r²SCAN+rVV10 run on Na2MnSnTe4 (No. 5) finished: volume = 32.5 A^3/atom
r²SCAN+rVV10 run on RaAc2Te3S3 (C2/m) finished: Ep,mid/Ep,max of the three principal plasma energies = 0.98
r²SCANh run on LiBaNbSe4 (No. 82) finished: E_f = -1.46 eV atom⁻¹
DFT (r2SCAN) run on Ca3Au4 (No. 148) finished: E_f = -0.82 eV atom⁻¹
rev-vdW-DF2 run on La2GeI2 (No. 166) finished: volume = 37.1 A^3/atom [observed: volume = 37.51 Å³/atom (diffraction)]
DFT (r2SCAN) run on Rb3Ta3V2O14 (No. 157) finished: volume = 14.1 A^3/atom
DFT (r2SCAN) run on AgNbO3 (No. 108) finished: E_f = -2.07 eV atom⁻¹
DFT (r2SCAN) run on Sr2Fe3O6Te (I4/mmm) finished: computed energy band gap = 1.51 eV
r²SCAN+rVV10 run on Rh2SbTe2 (No. 194) finished: magnetic moment per atom = 0.00 μB/atom
DFT (r2SCAN) run on MnCoGa2 (No. 139) finished: density = 8.04 g cm⁻³, cohesive energy per atom = 3.59 eV atom⁻¹, total DOS at the Fermi energy = 0.28 per eV per atom
DFT (PBEsol) run on CaC2-I (No. 139) finished: second-order elastic constant C44 = -1.97 GPa
PBEsol, Reuss's bound at 300 K run on LuCo2B2 (No. 139) finished: Reuss-averaged bulk modulus at 300 K (PBEsol) = 140.6 GPa
DFT (r2SCAN) run on RbPN2 (No. 64) finished: density = 3.91 g cm⁻³, cohesive energy per atom = 4.12 eV atom⁻¹
r²SCAN+rVV10 run on ordered InTe0.25Se0.75 (No. 156) finished: E_f = -0.58 eV atom⁻¹
DFT-LDA run on SrBe2CrN4 (No. 159), compare: mixture finished: LDA equilibrium volume = 11.60 A^3/atom, LDA-calculated formation enthalpy ΔHf at 0 K = -1.079 eV atom⁻¹
DFT (r2SCAN) run on Na2NiCoO4 (No. 2) finished: density = 4.97 g cm⁻³, cohesive energy per atom = 4.35 eV atom⁻¹